formula & space group & case & functional & remark & result & measured \\
\hline
ZrPt6Cu & P4/mmm & - & r2SCAN & metallic, and in good metals electrons carry most of the heat & ratio of bulk modulus to shear modulus 2.85; speed of sound (longitudinal) 4.43 km/s; speed of sound (transverse waves) 2.17 km/s; mean sound speed 2.43 km/s; θ$_{D}$ 292 K; glass limit of κ$_{lat}$ 0.79 W m⁻¹ K⁻¹ & - \\
MnGeTe3 & R-3 & sheet, 2 layers & r²SCAN+rVV10 & - & cleavage energy E$_{cl}$ 0.4 J/m^2 & - \\
Hf3Si3N8 & C2 & Ge substituting for Si (site 2 of 2), 1 in 6 & r2SCAN & - & lattice parameter a 9.352 angstrom; b 7.353 angstrom; cell length c 6.602 angstrom; avg. dopant–NN distance (4 neighbors) 1.941 angstrom; change in average atomic volume 1.266 % & - \\
intermetallic Y$_{6}$IrSn$_{2}$ & P-62m, #189 & - & r2SCAN & - & μ$_{0M}$ 0.082 T; spin polarization at the Fermi level 78 % & - \\
Zr$_{2}$TiCN$_{2}$ & P3m1, #156 & sheared by +3.6% between the [0001] and [1-100] axes & MGGAC & - & DOS within ~0.2 eV of E$_{F}$ 0.309 states/eV per atom & - \\
BaBe(PO$_{4}$)F & Cc, #9 & T/K = 600 & r2SCAN & - & frequency below which phonons contribute 50% of κ$_{L}$ in 100 nm grains 82 cm⁻¹; frequency below which phonons contribute 90% of κ$_{L}$ in 100 nm grains 555 cm⁻¹ & - \\
intermetallic Ti$_{5}$RhCo$_{4}$ (101) surface & P4/mmm, #123 & 11.5 Å thick layer & BEEF-vdW & doubtful & work function Φ 4.2 eV & - \\
intermetallic Al$_{3}$Ni$_{2}$ & Immm, #71 & under biaxial strain of -2% in the (100) plane & r2SCAN & without LO-TO splitting & highest phonon wavenumber at q = 0 (without LO–TO splitting) 404 cm⁻¹ & - \\
In7S10 & R32 & - & r²SCAN+rVV10 & - & m$_{h}$* (ab plane) 6.2 m0; effective mass of holes in the c direction 6.1 m0 & - \\
Nb$_{4}$AuC$_{2}$As & P-6m2, #187 & - & r2SCAN & - & mean atoms-in-molecules (AIM) charge on Nb 1.50 e; mean atoms-in-molecules (AIM) charge on Au -1.11 e; mean atoms-in-molecules (AIM) charge on C -1.90 e; mean atoms-in-molecules (AIM) charge on As -1.11 e & - \\
CoBO$_{3}$ & P-1, #2 & - & r²SCAN+U & - & valence-band separation E$_{v1}$ − E$_{v2}$ within the VBM spin channel 0.04 eV & - \\
intermetallic MoNi$_{3}$Zn$_{2}$ & P4/mmm, #123 & - & mBEEF & - & formation energy -0.2 eV per atom & - \\
GeSe & Pmma, #51 & - & LDA & - & atomic volume 27 Å3/atom & GeSe (Pnma): volume = 22.57 Å³/atom (diffraction) \\
thulium cobalt carbide (TmCoC) & P4$_{2}$/mmc, #131 & - & r²SCAN+rVV10 & 4f moments left out & magnetization M 0.0 μB/atom & - \\
C$_{12}$H$_{6}$MnN$_{2}$O$_{4}$ & C2/c, #15 & - & r²SCAN+rVV10 & - & Néel temperature 10 K; mean-field transition temperature T$_{MF}$ 20 K; Curie–Weiss temperature -20 K; total magnon bandwidth W$_{mag}$ 2.0 meV; maximum magnon velocity 1.2 km/s; magnon velocity (minimum) 0.61 km/s & - \\
Sc5Co2Cu & I4/mcm & - & r2SCAN & - & number of electrons per f.u. not assigned to any atom 0.05 & - \\
TiIr & Pm-3m & (110) surface, ending in TiIr over TiIr & r2SCAN & - & local moment on the iridium atoms nearest the surface 0.01 Bohr magnetons & - \\
Ce$_{2}$Br$_{5}$F$_{2}$ & Cmmm, #65 & - & r²SCAN+U & - & atomic volume 34 Å3/atom & - \\
cobalt nickel silicide (CoNiSi$_{4}$) & P4/mmm, #123 & - & r2SCAN & - & cobalt 3d density of states at the Fermi energy per eV per cobalt atom 0.22; nickel 3d density of states at the Fermi energy per eV per nickel atom 0.11; silicon 3p density of states at the Fermi energy per eV per silicon atom 0.12 & - \\
Mg$_{4}$SeTe$_{3}$ & R3m, #160 & - & PET-OMat-S (machine-learned potential) & - & lowest optical phonon frequency at Γ (imaginary shown as negative) 28.79 cm⁻¹ & - \\
PdSnSe4 & C2/m & - & r²SCAN+rVV10 & - & hole mass 4° off the a-axis 0.16 m0; valence-band hole effective mass at an angle of 4° to the reciprocal axis c* 0.63 m0; hole effective mass along the b axis 0.68 m0 & - \\
CHKN$_{4}$O & P2$_{1}$/c, #14 & - & r²SCAN+rVV10 & - & E$_{hull}$ 212 meV atom⁻¹; atomization energy per atom 4.58 eV per atom; ρ$_{calc}$ 2.10 g/cm3 & - \\
intermetallic Ba$_{2}$Ca$_{3}$ & Cmce, #64 & - & r2SCAN & - & smallest calcium–calcium separation d$_{min}$ 3.78 angstrom; closest Ba–Ca contact distance 3.96 angstrom & - \\
matlockite-type BaClF & P4/nmm, #129 & - & LAK & - & sound velocity, longitudinal 4.20 km/s; S-wave velocity V$_{S}$ 2.18 km/s; θ$_{D}$ 252 K & - \\
CuAu4Zn7 & P-1 & - & r2SCAN & - & formation energy -0.2 eV per atom & - \\
Ca2Li2HfSe5 & C2/m & - & r²SCAN+D3(BJ) & - & harmonic mean of the directional hole effective masses 0.427 m0 & - \\
KVBr$_{2}$F$_{4}$ & C2/m, #12 & - & HSE06 & - & computed smallest direct gap 1.72 eV; computed band gap including spin-orbit coupling 1.69 eV & - \\
thallium lead chromium chloride (Tl$_{2}$PbCrCl$_{6}$) & P-1, #2 & - & HSE06 & - & computed smallest direct gap 2.80 eV; computed band gap including spin-orbit coupling 2.68 eV & - \\
strontium iodide (SrI$_{2}$) & P6$_{3}$/mmc, #194 & - & HSE06 & - & computed bandgap energy 3.0 eV & - \\
diamond cubic Si & Fd-3m, #227 & pair made of a substitutional platinum atom and an interstitial fluorine atom (Pt$_\text{Si}$–F$_\text{i}$) & r2SCAN & - & binding energy of the complex for Pt$_\text{Si}^{0}$ + F$_\text{i}^{+1}$ → (Pt$_\text{Si}$–F$_\text{i}$)$^{+1}$ (positive = bound) 0.74 eV; binding energy of the complex for Pt$_\text{Si}^{-1}$ + F$_\text{i}^{+1}$ → (Pt$_\text{Si}$–F$_\text{i}$)$^{0}$ (positive = bound) 0.92 eV; binding energy of the complex for Pt$_\text{Si}^{0}$ + F$_\text{i}^{-1}$ → (Pt$_\text{Si}$–F$_\text{i}$)$^{-1}$ (positive = bound) 0.86 eV & - \\
a-Ti$_{0.48}$Ta$_{0.25}$Ge$_{0.2}$Nb$_{0.07}$O$_{2.16}$ & - & - & r²SCAN+rVV10 & a learned potential made the glass & harmonic c$_{V}$ at 500 K 0.555 J g⁻¹ K⁻¹; harmonic c$_{V}$ at 600 K 0.577 J g⁻¹ K⁻¹ & - \\
AuSb$_{2}$H$_{4}$F$_{16}$ & P-1, #2 & - & r²SCAN+rVV10 & - & magnitude of the Au spin magnetic moment with spin-orbit coupling 0.59 Bohr magnetons; net spin moment with SOC 0.95 μB per formula unit & - \\